Computed values

- tetragonal MgZrZn (space group No. 107): r2SCAN unscreened plasma energy of free electrons 4.14 eV, least unscreened plasma energy over polarisations 2.26 eV, lowest plasmon 14.16 eV, plasmonic quality −ε1/ε2 at 633 nm 0.13, sunlight absorbed by an opaque piece 42 %, daylight through a 10 nm film 27 %
- hexagonal Mn3ZnC2 (space group No. 194): r2SCAN unscreened plasma energy of free electrons 2.77 eV, least unscreened plasma energy over polarisations 2.71 eV, lowest plasmon 12.53 eV, plasmonic quality −ε1/ε2 at 633 nm 0.09, sunlight absorbed by an opaque piece 45 %, daylight through a 10 nm film 25 %
- orthorhombic BaCa2Ga4 (space group No. 71): r2SCAN unscreened plasma energy of free electrons 3.01 eV, least unscreened plasma energy over polarisations 2.49 eV, lowest plasmon 10.94 eV, sunlight absorbed by an opaque piece 52 %, daylight through a 10 nm film 35 %, width of hyperbolic range 0.00 eV
- ZnGa2Sn (space group Cmcm): r2SCAN unscreened plasma energy of free electrons 7.34 eV, least unscreened plasma energy over polarisations 6.88 eV, lowest plasmon 13.40 eV, plasmonic quality −ε1/ε2 at 633 nm 1.3, sunlight absorbed by an opaque piece 15 %, daylight through a 10 nm film 7 %
- Sc4Mg3Pt (space group P4/mmm): r2SCAN unscreened plasma energy of free electrons 3.34 eV, least unscreened plasma energy over polarisations 3.15 eV, lowest plasmon 12.01 eV, plasmonic quality −ε1/ε2 at 633 nm 0.26, sunlight absorbed by an opaque piece 42 %, daylight through a 10 nm film 33 %
- 1T-NbSe2: r2SCAN+rVV10 unscreened plasma energy of free electrons 4.15 eV, least unscreened plasma energy over polarisations 2.45 eV, lowest plasmon 20.72 eV, sunlight absorbed by an opaque piece 55 %, width of hyperbolic range 0.02 eV [expt.: NbSe2 (P63/mmc): plasma energy = 2.71 eV (in the basal plane, from the integrated optical conductivity, on a single crystal)]
- tetragonal Pr2Ni2Cd (space group No. 127): r2SCAN unscreened plasma energy of free electrons 3.45 eV, least unscreened plasma energy over polarisations 3.28 eV, lowest plasmon 9.34 eV, plasmonic quality −ε1/ε2 at 633 nm 0.21, sunlight absorbed by an opaque piece 36 %, daylight through a 10 nm film 22 %
- tetragonal Ca2MgCu4Si3 (space group No. 115): r2SCAN unscreened plasma energy of free electrons 5.27 eV, least unscreened plasma energy over polarisations 5.17 eV, lowest plasmon 14.49 eV, plasmonic quality −ε1/ε2 at 633 nm 0.67, sunlight absorbed by an opaque piece 38 %, daylight through a 10 nm film 49 %